First-principles data

[DFT (r2SCAN)] triclinic CsSb3O4I2 in P1: volume per atom = 27.1 Å3/atom
[DFT (r2SCAN)] alpha-CsCl in Pm-3m, at 6 GPa: volume per atom = 29.1 Å3/atom [experiment: CsCl (Pm-3m) at ambient pressure: volume = 35.04 Å³/atom (diffraction)]
[DFT-PBEsol] cubic strontium chloride, uniaxial strain ε = -4.5% along [111]: volume per atom = 27.1 Å3/atom [experiment: unstrained SrCl2 (Fm-3m): volume = 28.23 Å³/atom (diffraction)]
[WC] TaNb2 in Fd-3m: volume per atom = 18.2 Å3/atom
[r²SCAN+U] triclinic Fe3TiO6 in P1: volume per atom = 10.6 Å3/atom
[r²SCAN+rVV10] tetragonal CsBaBi in P4/nmm: volume per atom = 53.8 Å3/atom
[DFT (r2SCAN)] LaMn12B6 in C2/m: volume per atom = 11.5 Å3/atom
[r²SCAN+rVV10] orthorhombic MnGa2Sb2 in Ibam: volume per atom = 20.8 Å3/atom
[PET-MAD-S 1.6 (machine-learned potential)] hcp cadmium: volume per atom = 22.3 Å3/atom [experiment: volume = 21.59 Å³/atom (diffraction)]
[PET-OMAD-S (machine-learned potential)] tetragonal Na2BrCl in P4/mmm: volume per atom = 24.2 Å3/atom
[PET-OMAD-S (machine-learned potential)] cubic Y4Sb3P in Pm-3m: volume per atom = 27.0 Å3/atom
[DFT-PBE] tetragonal BaPdGe3 in I4mm: volume per atom = 22.3 Å3/atom
[PBE+D3] Na3As-type lithium phosphide: volume per atom = 14.2 Å3/atom [experiment: volume = 14.63 Å³/atom (167 K, diffraction)]
[DFT-PBEsol] orthorhombic Sr2PtH6 in Cmce: volume per atom = 11.5 Å3/atom
[GFN1-xTB (tight binding)] iridium (Ir), -1.5% (001) biaxial strain: volume per atom = 15.0 Å3/atom [experiment: unstrained Ir (Fm-3m): volume = 14.15 Å³/atom (diffraction)]
[EAM (force field)] cubic Mo3Ti in Pm-3n: volume per atom = 16.4 Å3/atom